Calculated properties

W2Nb4C5Si (No. 156) by r²SCAN+SOC → average volume per atom 11.9 A^3/atom
BaHg2Bi4 (No. 65) by rev-vdW-DF2 → average volume per atom 32.0 A^3/atom
NaSn2(AsO4)3 (No. 167) by r2SCAN meta-GGA → average volume per atom 14.8 A^3/atom
NaScGeTe3 (P21/m) by r²SCAN+rVV10 → average volume per atom 29.6 A^3/atom
ZnSb2O6 (No. 136) by HSE06 hybrid DFT → average volume per atom 11.3 A^3/atom [measured: volume = 11.19 Å³/atom (diffraction)]
Co4LiIn3 (No. 123) by DFT (PBEsol) → average volume per atom 13.7 A^3/atom
Fe5Si (P-3m1), +0.5% biaxial strain in the (0001) plane by WC → average volume per atom 10.8 A^3/atom
MgTiNb7Ge4C6 (Pm) by r2SCAN meta-GGA → average volume per atom 14.5 A^3/atom
HfGe2 (No. 70) by r2SCAN meta-GGA → average volume per atom 17.6 A^3/atom [measured: HfGe2 (Cmcm): volume = 18.03 Å³/atom (diffraction)]
TlCu3In6GeTeSe12 (No. 146) by r²SCAN+rVV10 → average volume per atom 27.0 A^3/atom
TaW4Ru (No. 99) by revTPSS → average volume per atom 15.6 A^3/atom
Ag2InBO4 (No. 82) by r2SCAN meta-GGA → average volume per atom 12.4 A^3/atom
ordered Mg0.25Cd0.5Zn0.25Te (No. 82) by r2SCAN meta-GGA → average volume per atom 33.2 A^3/atom
Ir2P (No. 225) by DFT (PBEsol) → average volume per atom 14.1 A^3/atom [measured: volume = 14.19 Å³/atom (diffraction)]
Mg5ZnO6 (No. 187) by HSE06 hybrid DFT → average volume per atom 11.1 A^3/atom
BaMg2InGa (I4mm) by r2SCAN meta-GGA → average volume per atom 27.8 A^3/atom
MgAl2TiO6 (R3) by r2SCAN meta-GGA → average volume per atom 9.3 A^3/atom
ordered Hg0.8Cd0.2Se0.1S0.5Te0.4 (No. 8) by DFT (PBEsol) → average volume per atom 25.9 A^3/atom
V2Ru3In (No. 123) by r²SCAN+rVV10 → average volume per atom 14.4 A^3/atom
La2AsSe (No. 15) by r2SCAN meta-GGA → average volume per atom 29.1 A^3/atom
LaNiRhGaSn (No. 129) by r2SCAN meta-GGA → average volume per atom 19.5 A^3/atom
Zr3Ni8Au (No. 156) by r2SCAN meta-GGA → average volume per atom 13.4 A^3/atom
Ir2Zn (Cm) by r2SCAN meta-GGA → average volume per atom 14.0 A^3/atom
Y5IrRhIn4 (No. 55), random solid solution by r2SCAN meta-GGA → average volume per atom 24.1 A^3/atom